1. Na4K2Rb2SeS3 (space group I4mm, No. 107): r2SCAN+D4 conduction-band effective mass 0.30 m0
2. Ge2H8N2 (space group P21/c, No. 14): HSE06+BSE electron–hole binding energy of the lowest direct excitonic state 0.870 eV, excitation energy of the lowest-lying bright excitonic state 3.326 eV, refractive index at 589 nm including excitonic effects 1.969
3. CsC2O2 (space group C2/m): r2SCAN meta-GGA elastic stiffness C46 -2.6 GPa
4. CuGeO3 (space group Pnma, No. 62): r2SCANh theoretical band gap 3.09 eV [expt.: CuGeO3 (orthorhombic chain germanate, Pmma): band gap = 3.5 eV (optical absorption)]